1. tetragonal LiSr2CoN2 (P4_2/mnm, #136): r²SCAN average cobalt spin moment with its induced spin polarisation included 2 μB
2. Fe9SnSi2 (Immm): PBEsol N(E) within ~0.4 eV of EF 0.905 states/eV per atom, DOS spin polarization near EF 0.99 %, G_Hill 84.34 GPa, Hill Young's modulus EH 224.2 GPa, highest phonon frequency at q = 0 for the cell used in the calculation 344.2 cm^-1, maximum local spin moment 2.563 μB
3. orthorhombic LaCo2AsN(100) surface (Cmcm, #63), 5.6 Å film: HSEsol calculated energy band gap 0.00 eV; vs expt.: bulk LaCo2AsN (Cmcm): band gap 0 eV (metallic, no gap)
4. trigonal Mg2Al2Te2Se3 (P-3m1, #164), at 300 K: r²SCAN+rVV10 median vg (heat carriers, highest-κ direction) 1.7 km s⁻¹, median relaxation time of heat-carrying phonons along the highest-κ direction 11 ps
5. triclinic BiMn(BO3)2 (P-1, #2): r²SCAN+U Mn quadrupolar coupling constant CQ (absolute value) 41.1 MHz, highest Mn NQR frequency 12.3 MHz, Vzz(B) 3.13 ×10²¹ V/m², B-site field-gradient asymmetry parameter 0.20, B quadrupolar coupling constant CQ (absolute value) 3.07 MHz, highest B NQR frequency 1.54 MHz
6. MoNi2Si3 (Pmc21): r²SCAN σ_abs/V for a small spherical nanoparticle in water at λ = 400–700 nm 10 μm²/μm³, σ_abs/V for a small spherical nanoparticle in water at λ = 700–1350 nm 5.1 μm²/μm³
7. orthorhombic Sr2FeO3 (Immm, #71): r²SCAN+U Sr a-axis RMS displacement at 298 K 0.076 Å, rms vibrational amplitude of Sr in the b direction at 298 K 0.080 Å, root-mean-square displacement of strontium along the c axis at 298 K 0.071 Å, Fe a-axis RMS displacement at 298 K 0.081 Å, rms vibrational amplitude of Fe in the b direction at 298 K 0.062 Å, root-mean-square displacement of iron along the c axis at 298 K 0.070 Å
8. hexagonal Sc2InSe(0001) surface (P6_3/mmc, #194), terminated by half a plane of Se over Sc: r²SCAN mean in-plane tensile surface stress 0.9 N/m